DFT results

Nb2Cu, thin (101)-oriented layer, about 8 Å thick, with Ag for the outermost Cu / MGGAC / D(E) averaged from about 0.2 eV below to about 0.2 eV above EF 1.081 states/eV per atom
Sr2Zn3Al (P-6m2) / r²SCAN+SOC / D(E) averaged from about 0.2 eV below to about 0.2 eV above EF 0.626 states/eV per atom
Cu2ZrSn2S5 (C2/m) / DFT-r2SCAN / strongest IR peak position 175 1/cm / highest infrared intensity among the vibrational modes 1533 km/mol / total infrared intensity 7895 km/mol / highest polar longitudinal optical phonon frequency 321 1/cm
Li4PmHo3Se8 (R-3m) / DFT-r2SCAN / average volume per atom 23 Å3/atom
LuCu4Al8 (I4/mmm) / DFT-r2SCAN / ε′(633 nm) -5.6 / ε″(633 nm) 34
RhCu5Au2 (I4/mmm) / DFT-r2SCAN / absorption cross section per unit volume of a small sphere in water from 400 to 700 nm 18 μm²/μm³ / absorption cross section per unit volume of a small sphere in water from 700 to 1350 nm 3.0 μm²/μm³
Sr2MnGaO5 (Ima2) / r²SCAN+U (remark: without LO-TO splitting) / maximum zone-center phonon frequency (no LO-TO splitting) 750 1/cm
MgPdAgGe (F-43m) / DFT-r2SCAN / imaginary part of the interband dielectric function at 0.5 eV 34 / imaginary part of the interband dielectric function at 0.75 eV 27 / imaginary part of the interband dielectric function at 1 eV 16 / imaginary part of the interband dielectric function at 1.25 eV 12 / imaginary part of the interband dielectric function at 1.5 eV 7.9 / imaginary part of the interband dielectric function at 2 eV 16
Cs2TiI2Cl4 (I4/mmm) / r²SCAN+rVV10 / average volume per atom 33 Å3/atom
ordered Ba0.5Sr0.5Ag (Amm2) / DFT-r2SCAN / Ba-5d N(EF) per eV per Ba atom 0.97 / Sr-4d N(EF) per eV per Sr atom 0.72 / Ag-4d N(EF) per eV per Ag atom 0.027
NbPdSn (P63/mmc) / DFT-r2SCAN / absorption cross section per unit volume of a small sphere in water from 400 to 700 nm 13 μm²/μm³ / absorption cross section per unit volume of a small sphere in water from 700 to 1350 nm 5.8 μm²/μm³
AgSbSe2 (I41/amd) / DFT-r2SCAN / Ag quadrupolar asymmetry parameter ηQ 0.00 / Vzz(Se) 18.5 ×10²¹ V/m² / Se quadrupolar asymmetry parameter ηQ 0.62
CsIF8 (P4/nmm) / DFT-r2SCAN / electron eff. mass (ab plane) 1.3 m0 / me*[001] 1.6 m0
Ta6Fe5Ru (Cmmm) / r²SCAN+SOC / mL(Ru) with spins along the a direction 0.008 μ_B
CsPbMoF6 (Imma) / r²SCAN+U / Vzz(Cs) 3.67 ×10²¹ V/m² / Cs quadrupolar asymmetry parameter ηQ 0.99 / Cs quadrupolar coupling magnitude 0.304 MHz / highest NQR transition frequency for Cs 0.058 MHz / Vzz(Pb) -20.9 ×10²¹ V/m² / Pb quadrupolar asymmetry parameter ηQ 0.79
HfMoN (P4/nmm) / DFT-r2SCAN / N(EF) 0.35 per eV per atom
HfN (P63/mmc), wavelength: 1000, thickness: 10 / r²SCAN, from the optical spectrum / ħω_p (Drude) 2.55 eV [experimental value: HfN (Fm-3m): plasma energy 8.01 eV (film, 295 K, Drude-Lorentz fit to published optical spectra)]
ordered Rb0.8K0.2H (R-3m), -1% biaxial strain in the (0001) plane / DFT (LDA) / energy relative to the unstrained structure 0.491 meV per atom / average in-plane stress (σxx + σyy)/2 (tensile > 0) -0.334 GPa
WNi2 (Immm) / DFT-r2SCAN / W-5d N(EF) per eV per W atom 0.66 / Ni-3d N(EF) per eV per Ni atom 0.46
TiTaCo6 (Fm-3m), double counting: fixed, bands: r2scan, kelvin: 600 / r²SCAN+DMFT at 600 K with a fixed double counting, paramagnetic / paramagnetic DMFT band gap 0.0 eV / m*/m_band (DMFT) 1.38 / Sommerfeld coefficient γ per formula unit from DMFT 18.1 mJ/(mol K²) / largest persistent on-site moment along one axis in the paramagnetic DMFT solution 0.15 μ_B / largest instantaneous local magnetic moment along one axis from DMFT 1.58 μ_B
β-UCdO4, +0.8% uniaxial strain along [001] / SCAN / energy relative to the unstrained structure 1.187 meV per atom / tension-positive uniaxial stress 2.098 GPa
MnAu5 (P-62m), +2.25% shear strain between [0001] and [1-100] / MS-PBEl / calculated energy gap 0.0 eV
CaFeSbO5 (C2/c), Mn substitutional on Fe, 1 in 4 / r²SCAN+rVV10 / substitution energy -0.5 eV
BaSiO3 (R-3m), Ni interstitial defect / the study of a defect (r²SCAN, against HSE06's band edges) / energy of formation of the defect with the Fermi energy at the gap centre, in the growth limit that favours it 3.99 eV
La2AgAu4Al3 (P-4m2) / DFT-r2SCAN / 5d orbital population per La atom (occupied states) 2.1 / occupied La 5d band center relative to the Fermi level -2.38 eV / 4f orbital population per La atom (occupied states) 0.2 / occupied La 4f band center relative to the Fermi level -1.88 eV / 4d orbital population per Ag atom (occupied states) 9.8 / occupied Ag 4d band center relative to the Fermi level -4.92 eV
Na4AgPu3S8 (R-3m) / DFT-r2SCAN / size of the spin moment per plutonium atom with spin-orbit interaction included 4.11 μ_B / total spin magnetization with SOC 12.55 μB per formula unit
CaIn2S4 (Cmcm) / r²SCAN shifted to the HSE06 gap / a-axis refractive index at 589 nm 3.02 / index of refraction for b-polarized light (589 nm) 2.82 / n (E ∥ c, λ = 589 nm) 2.98
Sr32V7MoN32 (P1) / DFT-r2SCAN / formation energy per atom -1.1 eV per atom
NiZn0.476Sc0.524Sb (F-43m), random alloy / DFT-r2SCAN / ΔH_mix 49.6 meV per atom / interaction parameter of mixing Ω_mix 0.597 eV per shared site / density ρ 7.20 g/cm3 / (V − V_Vegard)/V_Vegard 1.2 %
V4O5F7 (P1) / r²SCAN+U / nearest-neighbour bond length d(V–O) 1.61 Å / nearest-neighbour bond length d(V–F) 1.89 Å
MnIn2Ti2S6 (C2/m) / DFT-HSE06 / smallest principal electron effective mass 0.64 m0 / maximum electron effective mass m*e,max over all directions 1.2 m0 / electron DOS effective mass 0.97 m0 / Nc at room temperature 2.4e+19 cm⁻³ / effective mass (holes) 0.27 m0 / hole effective mass along the lightest direction 0.12 m0
Y2Ni6B (Fm-3m) / DFT-r2SCAN / density ρ 7.65 g/cm3